Li2VO(SO4)2 (space group I4cm, no. 108) by r2SCAN+U → DOS effective mass md* of the conduction band 15 mₑ, Nc at 300 K 1.5e+21 cm^-3, energy offset of the next same-spin conduction band 0.00 eV, mdh* 35 mₑ, hole effective density of states (Nv) at 300 K 5.3e+21 cm^-3, energy offset ΔE to the next same-spin valence band 1.05 eV
MgLa2Y(1 1 0) surface (space group P4mm, no. 99), 10.4 Å thick by DFT (PBEsol) → surface energy γ 0.9 J m⁻²
K2NiPuO6 (space group I4/mmm, no. 139) by r2SCAN+U → plutonium 5f occupation number per atom 4.8, centroid of the occupied Pu 5f PDOS (E_VBM = 0) -2.39 eV, oxygen 2p occupation number per atom 4.7, centroid of the occupied O 2p PDOS (E_VBM = 0) -2.50 eV
samarium phosphate (SmPO4) (space group P2_1/c, no. 14) by r2SCAN meta-GGA → ΔEf -3.3 eV per atom [measured: formation enthalpy -1966 kJ/mol (monazite, powder, 298.15 K, high temperature drop solution calorimetry)]
Ca2CdTeO6 (space group P2_1/c, no. 14) by r2SCAN meta-GGA → bulk elastic modulus 134 GPa
alpha-alumina (space group R-3c, no. 167), Mg_Al–N_O pair by PBE0 → (3+/2+) charge transition level above the VBM 1.39 eV, (2+/+) charge transition level above the VBM 1.90 eV, (+/0) charge transition level above the VBM 2.00 eV, (0/-) charge transition level above the VBM 2.31 eV
MnPdTeO6 (space group P-31c, no. 163) by r2SCAN+U → average partial charge on manganese by Bader partitioning 1.67 e, average partial charge on palladium by Bader partitioning 1.51 e, average partial charge on tellurium by Bader partitioning 3.37 e, average partial charge on oxygen by Bader partitioning -1.09 e
TaW2C (space group Cmmm) by DFT (PBEsol) → ΔEf -0.1 eV per atom
TaNi6Cu5 (space group P2/m, no. 10) by r2SCAN meta-GGA → real permittivity ε′ at 633 nm -12, ε2 at 633 nm 26
HfTiPd2W2 (space group Imm2, no. 44), +2.25% strain applied along the [010] axis by r2SCAN meta-GGA → wavenumber of the lowest-lying optical phonon at the Brillouin zone centre (negative if imaginary) -39.58 cm-1
Sr2SnSe3 (space group C2/c, no. 15) by r2SCAN+rVV10 → Pugh ratio (K/G) 1.73, longitudinal wave velocity 3.96 km s⁻¹, vt 2.26 km s⁻¹, vm 2.51 km s⁻¹, Debye characteristic temperature 242 K, glass limit of κ_lat 0.49 W m-1 K-1
CsCuCdS2 (space group Cmme, no. 67) by HSE06 hybrid DFT → calculated smallest direct gap 3.51 eV, calculated fundamental gap including spin–orbit effects 3.22 eV
amorphous La2Hf2O7, Si on Hf's site by HSE06 hybrid DFT (remark: this method missed its lab check; a learned potential made the glass; only 3 of 6 sites gave a value) → σ of the vertical level E − EV over sites, q = +1 → 0 0.19 eV
quadruple perovskite DyCu3Mn4O12 by r2SCAN+U → ΔEf -1.9 eV per atom
rosiaite-type calcium metaantimonate, temperature: 300 by r2SCAN meta-GGA → c-axis phonon thermal conductivity κph at T = 300 K (Boltzmann transport equation, r²SCAN meta-GGA) 6.13 W m-1 K-1
La3Co3Cu (space group Cmcm, no. 63) by r2SCAN meta-GGA → g(EF) 0.60 per eV per atom